Calculated properties

r2SCAN+rVV10 run on Bi2PdHo5 (#62) finished: average atomic basin volume of holmium from Bader analysis = 20.4 Å3, average atomic basin volume of palladium from Bader analysis = 34.7 Å3, average atomic basin volume of bismuth from Bader analysis = 40.2 Å3
hybrid DFT (HSE06) run on TiRhAl5 (P4/mmm), neutral Rh vacancy, 28-atom cell finished: near-Fermi-level density of states (DOS, window half-width ≈ 0.4 eV) = 0.324 states/eV per atom
r2SCAN+rVV10 run on layered MnLi2O3 finished: calculated bandgap = 2.8 eV [experiment: optical gap 2.03 eV (roughly, at an unstated temperature, from the optical absorption edge)]
hybrid DFT (HSE06) run on Bi3LaGe3Se9S3 (#161) finished: calculated bandgap = 1.9 eV
r2SCAN + spin-orbit coupling run on 1T-platinum disulfide, holes in the valence band (remark: The undoped crystal's own electrons and holes change the coefficient by 10 μV/K or more up to 10¹⁸ per cm³ at 600 K and up to 10¹⁹ at 900 K, and the second set's often at heavier doping and lower temperature too. Those values, of which some even have their sign reversed, hang on the gap, and on giving electrons and holes the same relaxation time. r2SCAN usually makes a gap too narrow. HSE06 gives these bands a gap of 1.30 eV) finished: thermoelectric power (TEP) at 900 K with doping of 1e+18 per cubic centimetre = -53 μV/K, thermoelectric power (TEP) at 900 K with doping of 1e+19 per cubic centimetre = 452 μV/K, thermoelectric power (TEP) at 900 K with doping of 1e+20 per cubic centimetre = 367 μV/K, thermoelectric power (TEP) at 900 K with doping of 1e+21 per cubic centimetre = 180 μV/K
DFT (r2SCAN) run on Al2Pd9Zr (#123) finished: bulk modulus B = 182 GPa
DFT (r2SCAN) run on Be13Gd (#226), (110)-oriented surface, terminated by Be over 2 Be finished: specific surface energy = 2.5 J/m2
r2SCAN+U run on TiInF6 (#2) finished: Nv at 300 K = 1.3e+21 cm^-3
r2SCAN+rVV10 run on SrBaOTe (#129) finished: EFG Vzz (Ba) = -9.31 ×10²¹ V/m², Ba quadrupolar asymmetry parameter ηQ = 0.00, magnitude of the Ba quadrupole coupling constant = 53.1 MHz, highest pure quadrupole resonance frequency of barium = 26.6 MHz, EFG Vzz (Sr) = 10.3 ×10²¹ V/m², Sr quadrupolar asymmetry parameter ηQ = 0.00
hybrid DFT (HSE06) run on InSe3 (#1), V_Se center, crystallographic site 1a located at 0.98, 0.73, 0.35 (remark: further charges may be stable) finished: (+/0) level relative to the valence band maximum = 0.26 eV, donor ionization energy (+/0) = 1.15 eV
DFT (r2SCAN) run on TaMg2N3 (#15), uniaxial strain ∥ [010]: -0.75% finished: orientationally averaged effective hole mass (harmonic average) = 0.606 mₑ, strain energy Es = 0.278 meV per atom, uniaxial stress (tension positive) = -0.857 GPa
rev-vdW-DF2 run on Bi5SbTe9 (#8) (remark: doubtful: the gap is so narrow that the bands may be inverted) finished: orientationally averaged effective hole mass (harmonic average) = 0.092 mₑ